Simulation summary

## C14H4S12 (P-1, triclinic), biaxial ε_∥ = +1.2%, (010) plane
r2SCAN+D3(BJ)-ATM results
average volume per atom: 15.6 A^3/atom
lab value: unstrained C14H4S12 (P-1): volume = 15.67 Å³/atom (292 K, diffraction)

## rubidium potassium lanthanum chloride RbK2LaCl6 (R3, rhombohedral)
r2SCAN+rVV10 results
average volume per atom: 34.9 A^3/atom

## La4Ge2SSe (Cmmm, orthorhombic)
MACE-MPA-0 (machine-learned potential) results
average volume per atom: 28.8 A^3/atom

## Mg-Hf-Zr compound Mg3Hf5Zr (Cm, monoclinic)
r2SCAN results
average volume per atom: 22.7 A^3/atom

## lanthanum iron silicide LaFe4Si2 (P42/mnm, tetragonal)
r2SCAN results
average volume per atom: 15.4 A^3/atom

## Pd-Au compound PdAu (C2/m, monoclinic)
vdW-DF-C09 results
average volume per atom: 15.8 A^3/atom

## Y-Rh-In compound Y8RhIn3 (P63mc, hexagonal)
r2SCAN results
average volume per atom: 27.8 A^3/atom

## TiMoN4H2 (Pm, monoclinic)
r2SCAN+rVV10 results
average volume per atom: 9.9 A^3/atom